Calculated properties

r²SCAN+rVV10 gives demicheleite-(Br) (BiSBr) (Pnma) a mh* along the heaviest direction of 2.38 m_e, an energy separation between the highest and second-highest valence bands at the VBM k-point of 0.33 eV, a smallest splitting between the lowest and next conduction bands near the conduction band minimum of 0.00 eV, a smallest separation ΔE_min to the next band for near-edge hole states of 0.00 eV and an average effective mass of the heavier carrier of 1.54 m_e.

r²SCAN, averaged at 300 K gives TlBO3 (R-3c) an average effective mass of holes of 1.49 m_e.

PBE0 gives monoclinic YO(OH) a magnetization M of 0.00 μB/atom.

DFT-r2SCAN predicts that Sr7Mn2O10 (R-3m) has a volume of 15.7 Å3/atom.

DFT-r2SCAN predicts that Hf2Al4C5 (R-3m) has a ρ of 6.71 g/cm³, an energy above the convex hull of competing phases of 19 meV per atom, a cohesive energy of the solid of 6.45 eV/atom and a density of states at the Fermi level of 0.158 per eV per atom.

r²SCAN+rVV10 predicts that a neutral F vacancy in LiF (Fm-3m) (32-atom cell, Li-rich) (remark: doubtful: it includes the strain energy of another functional's geometry) has a formation enthalpy of 1.17 eV.

r²SCAN+rVV10 gives TlTaS3 (Pnma) a ρ of 6.23 g/cm³, an energy above the convex hull of competing phases of 47 meV per atom and a cohesive energy of the solid of 4.90 eV/atom.

DFT-PBEsol predicts that Al4AsSb3 (P-4m2) (remark: doubtful) has an average electronic part of the relative permittivity of 11.83, an orientation-averaged phonon thermal conductivity at 300 K of 26.26 W m⁻¹ K⁻¹, a lattice thermal conductivity perpendicular to the c axis at 300 K of 29.00 W m⁻¹ K⁻¹, a c-axis lattice thermal conductivity at 300 K of 20.80 W m⁻¹ K⁻¹, a κl,avg (300 K, no isotope scattering) of 26.70 W m⁻¹ K⁻¹ and a mean long-wavelength refractive index of 3.440.

DFT-r2SCAN predicts that TiHfCN (P4/mmm) has a resistivity ρ at 300 K of 16.0 μΩ-cm.

DFT-PBEsol predicts that L12 PdCu3 has a volume of 12.2 Å3/atom. In experiments on it, the volume is 12.56 Å³/atom (diffraction).

DFT-r2SCAN predicts that MoWC2 (R-3m) has a calculated band gap of 0.00 eV. Measurements on MoWC2 (hexagonal, P-6m2) find a band gap of 0 eV (a metal, no gap).

Boltzmann equation in PET-MAD, on a structure that the potential relaxed and DFT didn't gives BaZrTe3 (Pnma) (temperature: 300) a MLIP-BTE fraction of phonon thermal conductivity arising from intermode tunneling at 300 K of 32 %, a relative weight of the four-phonon channel in the scattering of phonons that carry heat, from MLIP-based Boltzmann transport at 300 K of 11 % and a phonon mean-free-path at a normalised accumulated thermal conductivity of 0.5 at 300 K (Peierls–Boltzmann equation, ML interatomic potential) of 3.5 nm.

DFT-PBEsol gives GaAl2As3 (P3m1) a ΔHf of -0.39 eV/atom.

RPBE predicts that anatase-type ZrO2 (I41/amd) has a static εr of 18.6. In the lab, ZrO2 (phase not stated) shows a static permittivity of 25 (approximate value).

DFT-PBEsol predicts that Li4I3Br (Pm-3m) has a ρ of 4.155 g/cm³, a mean NN distance of 2.900 Å, an a-axis length of 5.801 Å, an average distance between Br and its 6 nearest neighbours of 2.900 Å and an average distance between I and its 6 nearest neighbours of 2.900 Å.

HSE06@PBE gives alpha-quartz SiO2 (ε_biax = +1.2% in the (10-10) plane) a calculated band gap of 7.37 eV. When unstrained SiO2 (α-quartz, P3121) is measured, the band gap is 8.9 eV.

r²SCAN linear response, Monte Carlo gives CaFeOSe (Cmc21) a Néel temperature from linear-response theory of 221 K.

DFT-r2SCAN predicts that Nb4VTe4 (I4/m) has a ρ of 7.43 g/cm³, an energy above the convex hull of competing phases of 47 meV per atom, a cohesive energy of the solid of 4.84 eV/atom and a density of states at the Fermi level of 0.39 per eV per atom.

GFN1-xTB (tight binding) gives Ge3Si (P3m1) (ε_biax = -4.5% in the (0001) plane) a strain energy of 51.57 meV per atom and an average in-plane normal stress (+ tensile, − compressive) of -8.132 GPa.

DFT-r2SCAN predicts that Zr3Si5 (P-62m) has a magnetization M of 0.00 μB/atom.

DFT-r2SCAN predicts that weberite-type La3TaO7 has a ΔHf of -3.65 eV/atom.

r²SCAN+D4 gives S3Cl (C2) a ρ of 1.99 g/cm³ and an energy above the convex hull of competing phases of 14 meV per atom.

the learned potential PET-OMATPES, at its own relaxed structure and not DFT's predicts that BiMnF8 (C2) has a MLIP-relaxed volume of 13.76 Å3/atom, a MLIP formation energy (MLIP-relaxed structures) of -2.317 eV/atom and an energy relative to competing phases from a machine-learning potential at its own optimized geometries of 63 meV per atom.

DFT-r2SCAN predicts that Y2MgGe2 (P4/mbm) has a ρ of 5.16 g/cm³, an energy above the convex hull of competing phases of -24 meV per atom, a cohesive energy of the solid of 4.43 eV/atom and a density of states at the Fermi level of 0.25 per eV per atom.

DFT-r2SCAN gives Ti7Nb2 (P-62m) a ρ of 5.55 g/cm³ and a cohesive energy of the solid of 5.03 eV/atom.

r²SCAN+U gives Cs2FeTiO4 (Cmc21) a ρ of 4.42 g/cm³ and an energy above the convex hull of competing phases of -7 meV per atom.

revPBE predicts that Ta3TiC4 (P4/mmm) has a mean density of states in a window of roughly ±0.2 eV centred on EF of 0.325 states/eV per atom.

DFT (LDA) gives BaMg2Sb2 (P-3m1) a harmonic average of the effective mass of holes over crystal directions of 0.214 m_e.

DFT-PBEsol predicts that B2AsSb (P-4m2) (ε_biax = +2.4% in the (001) plane) has a bulk modulus B of 103 GPa.

DFT-PBE gives CsPd2PbSn (I4mm) a ρ of 7.21 g/cm³, a cohesive energy of the solid of 3.14 eV/atom and a density of states at the Fermi level of 0.43 per eV per atom.

r²SCAN+rVV10 gives KTe (P-62m) a bulk modulus B of 16 GPa.

r²SCAN+rVV10 predicts that B2S3 (P21/c) has a magnetization M of 0.00 μB/atom.